Computed values

compound, symmetry, method, result, measured
C12H6KN4O2S, P21/m, r²SCAN+rVV10 shifted to the HSE06 gap, refractive index at long wavelengths 1.96; electronic permittivity 3.85; refractive index at 589 nm 2.15; birefringence at long wavelengths 0.553, -
La2Ti3O9, P-1, r²SCAN shifted to the HSE06 gap, refractive index at long wavelengths 2.10; electronic permittivity 4.42; refractive index at 589 nm 2.15; birefringence at long wavelengths 0.091; birefringence at 589 nm 0.100; Abbe number 29, -
Na4Ce3NdS8, R-3m, r²SCAN shifted to the HSE06 gap, refractive index at long wavelengths 2.07; electronic permittivity 4.28; refractive index at 589 nm 2.13; birefringence at long wavelengths 0.112; birefringence at 589 nm 0.130; Abbe number 21, -
Co3Mn3Sb2O16, P1, r²SCAN+U shifted to the HSE06 gap, refractive index at long wavelengths 2.40; electronic permittivity 5.74; refractive index at 589 nm 2.56; birefringence at long wavelengths 0.188; birefringence at 589 nm 0.241; onset of direct absorption at 1 per μm 2.64 eV, -
Na2NdYSe4, P2/m, r²SCAN+rVV10 shifted to the HSE06 gap, refractive index at long wavelengths 2.38; electronic permittivity 5.66; refractive index at 589 nm 2.55; birefringence at long wavelengths 0.132; birefringence at 589 nm 0.181; onset of direct absorption at 1 per μm 3.32 eV, -
CsLuMnS3, Cmcm, r²SCAN+rVV10 shifted to the HSE06 gap, refractive index at long wavelengths 2.18; electronic permittivity 4.75; refractive index at 589 nm 2.28; birefringence at long wavelengths 0.168; birefringence at 589 nm 0.223; Abbe number 15, -
Fr2TlAsCl6, Fm-3m, r²SCAN shifted to the HSE06 gap + spin-orbit coupling, refractive index at long wavelengths 2.20; electronic permittivity 4.85; refractive index at 589 nm 2.50; onset of direct absorption at 1 per μm 1.57 eV; calculated onset above band gap 0.15 eV; onset of direct absorption at 10 per μm 2.62 eV, -
tellurium dioxide, C2/c, r²SCAN+rVV10 shifted to the HSE06 gap, refractive index at long wavelengths 2.12; electronic permittivity 4.51; refractive index at 589 nm 2.19; birefringence at long wavelengths 0.317; birefringence at 589 nm 0.357; Abbe number 24, "TeO2 (alpha, tetragonal paratellurite, P41212): electronic permittivity = 5.38 (single crystal, along c, 300 K, FT-IR reflectance); TeO2 (phase not stated): refractive index = 2.26 (at 633 nm, circularly polarised light); TeO2 (tellurite, Pbca): size of the birefringence = 0.35 (single crystal, at 671 nm)"
Na2BeTiS4, I-4, r²SCAN shifted to the HSE06 gap, refractive index at long wavelengths 2.19; electronic permittivity 4.79; refractive index at 589 nm 2.33; birefringence at long wavelengths 0.039; birefringence at 589 nm 0.050; Abbe number 10, -
FeV(PO4)2F2, P-1, r²SCAN+U shifted to the HSE06 gap, refractive index at long wavelengths 2.11; electronic permittivity 4.47; refractive index at 589 nm 2.39; birefringence at long wavelengths 0.434; birefringence at 589 nm 0.752; onset of direct absorption at 1 per μm 2.47 eV, -
FrAlH2, Cmcm, r²SCAN shifted to the HSE06 gap, refractive index at long wavelengths 2.28; electronic permittivity 5.19; refractive index at 589 nm 2.21; birefringence at long wavelengths 0.809; birefringence at 589 nm 0.582; onset of direct absorption at 1 per μm 1.40 eV, -
NaAlSbH, R-3m, r²SCAN shifted to the HSE06 gap, refractive index at long wavelengths 2.63; electronic permittivity 6.92; refractive index at 589 nm 2.95; birefringence at long wavelengths 0.461; birefringence at 589 nm 0.671; onset of direct absorption at 1 per μm 2.78 eV, -
Rb2BaCdAs2, Pmc21, r²SCAN+rVV10 shifted to the HSE06 gap, refractive index at long wavelengths 2.96; electronic permittivity 8.77; refractive index at 589 nm 3.49; birefringence at long wavelengths 0.151; birefringence at 589 nm 0.347; onset of direct absorption at 1 per μm 0.90 eV, -
TlCrWO6, P312, r²SCAN+U shifted to the HSE06 gap, refractive index at long wavelengths 2.37; electronic permittivity 5.62; refractive index at 589 nm 2.55; birefringence at long wavelengths 0.080; birefringence at 589 nm 0.096; onset of direct absorption at 1 per μm 2.26 eV, -
LiAg2CeCl8, P2/m, r²SCAN+rVV10 shifted to the HSE06 gap, refractive index at long wavelengths 3.61; electronic permittivity 13.0; refractive index at 589 nm 1.72; birefringence at long wavelengths 3.153; birefringence at 589 nm 0.591; onset of direct absorption at 1 per μm 0.33 eV, -
Rb3PuNb2O8, P-3m1, r²SCAN shifted to the HSE06 gap, refractive index at long wavelengths 1.78; electronic permittivity 3.16; refractive index at 589 nm 1.81; birefringence at long wavelengths 0.039; birefringence at 589 nm 0.034; Abbe number 32, -